Computed values

Compound  Symmetry  System  experiment  Method  Calculated band gap [eV]
chromium silicon telluride (CrSiTe3)  R-3, #148  uniaxial ε_[1-100] = +2.4%, ε⊥ = 0  unstrained CrSiTe3 (layered rhombohedral R-3): band gap = 0.4 eV (single crystal, 300 K, UV-visible absorption)  HSE06+D3(BJ)  0.82
Pd8In2S  Immm, #71  -  -  r2SCAN  0.00
ZrS2  R-3m  sheet, 1 layer  bulk ZrS2 (P-3m1): band gap = 1.7 eV  LDA  0.96
Sc3Al5O12  Ia-3d, #230  -  -  HSE06  5.84
TaWO6  Fm-3m  -  -  HSE06  0.00
VS2I2  P-1  -  -  r2SCAN+rVV10  1.31
Mg4LaY  F-43m, #216  -  -  LDA  0.00
Mg2MnN2  C2/m  -  -  r2SCAN  0.31
magnesium thioaluminate (MgAl2S4)  R-3m, #166  -  MgAl2S4 (Pnma): optical gap = 4.33 eV (at 13 K, by optical absorption, on a single crystal)  r2SCAN+D3(BJ)  2.48
Ti2SnO6  P-31m, #162  -  -  HSE06  3.47
Ba3CrHf2O9  C2/m, #12  -  -  r2SCAN+U  0.63
WMo3SSe7  Pm, #6  -  -  vdW-DF2  0.83
Ca2AgBi  P4/mmm, #123  -  -  HSE06  0.00
Mn4Ir2GaSi  P-4m2, #115  -  -  r2SCAN  0.00
Bi6S2Te7  C2/m  -4.5% biaxial strain in the (100) plane, other dimensions held  -  rev-vdW-DF2  0.17
cesium peroxide (CsO)  Cmce, #64  uniaxial ε_[010] = +2.25%, ε⊥ = 0  -  DD-r2SCANH+SOC  4.76
MgBeSi2N4  I-4, #82  -  -  HSE06  4.59
Tl7SbH12  Pm  -  -  r2SCAN  0.00
Mg2IrSi2  P4/mbm  -  -  r2SCAN  0.00
In2GaAlSbP3  Pm, #6  -  -  HSE06  1.15
sulphohalite (Na6(SO4)2ClF)  -  -  -  HSE06  6.72
Mo  Im-3m  +2.4% uniaxial strain along [001], other dimensions held  unstrained Mo (Im-3m): band gap = 0 eV (a metal, no gap)  r2SCAN  0.00
BaCuP  P63/mmc, #194  -  -  HSE06  0.00
BiInSe3  Pnma, #62  -  BiInSe3 (alloy, R-3m): band gap = 0.85 eV (film, optical)  HSE06  1.73
Sn3GeO5  P21, #4  -  -  HSE06  2.32
InSn2Bi  Pmmn  -  -  HSE06  0.00
NaLiV2S4  P-3m1  on the lattice of NaLiTa2S4  -  HSE06  0.52
Hf3Zr2MnGaSb2  Amm2, #38  moments aligned ferromagnetically  -  LDA  0.00
fergusonite lutetium niobate  -  -  -  r2SCAN  4.09
TaCrMn  Imma, #74  -  -  r2SCAN+rVV10  0.00
ZrSi3S8  P21/c, #14  -  -  HSE06  1.59
Ba3Bi2  Pnma  -  -  r2SCAN+rVV10  0.56